At the PET-OMAD-S (machine-learned potential) level, ilmenite-type MgGeO3 [R-3] (at 8 GPa) shows a volume of 9.4 Å³/atom. Experiment gives MgGeO3 (R-3) at ambient pressure a volume of 9.67 Å³/atom (diffraction).

According to PBE, Li2MnSiO4 [Pc] has a volume of 10.9 Å³/atom. In experiments on Li2MnSiO4 (Pmn21), the volume is 10.52 Å³/atom (295 K, diffraction).

At the LDA level, Mg<sub>4</sub>SnSi [P4/mmm] shows a volume of 22.9 Å³/atom.

According to r2SCAN, ZrOsP [Pnma] has a volume of 15.4 Å³/atom.

According to PBEsol, Cu3Au-type ZnPt<sub>3</sub> has a volume of 14.5 Å³/atom. Measurements on it find a volume of 14.75 Å³/atom (diffraction).

According to r2SCAN, uranyl metaborate [C2/c] has a volume of 13.0 Å³/atom. Measurements on it find a volume of 12.85 Å³/atom (diffraction).

According to r2SCAN, In<sub>2</sub>Ti<sub>2</sub>O<sub>7</sub> [Fd-3m] has a volume of 11.2 Å³/atom.

According to r2SCAN, K<sub>3</sub>LuSi<sub>2</sub>O<sub>6</sub>(OH)<sub>2</sub> [P-1] has a volume of 13.2 Å³/atom.

According to r²SCAN+rVV10, PbLaAgCl6 [P3] has a volume of 23.9 Å³/atom.

At the PBE level, YBO<sub>2</sub>Se [Cmc2<sub>1</sub>] shows a volume of 19.8 Å³/atom.

According to PBE, LiVCl<sub>3</sub> [P-3m1] has a volume of 31.8 Å³/atom.

At the r²SCAN+D4 level, AuBr [Cmcm] shows a volume of 29.2 Å³/atom. When AuBr (I41/amd) is measured, the volume is 27.85 Å³/atom (diffraction).

At the LDA level, HfNb<sub>2</sub>C [P6<sub>3</sub>/mmc] shows a volume of 15.6 Å³/atom.

According to PBE, hexagonal close-packed lutetium (+3% biaxial strain in the (0001) plane) has a volume of 30.5 Å³/atom. As measured, unstrained Lu (P63/mmc) has a volume of 29.50 Å³/atom (diffraction).

At the r2SCAN level, Li3Tl2Pb [P-3m1] shows a volume of 21.2 Å³/atom.

At the PBEsol level, gallium antimonide-I (+2% biaxial strain in the (001) plane) shows a volume of 29.1 Å³/atom.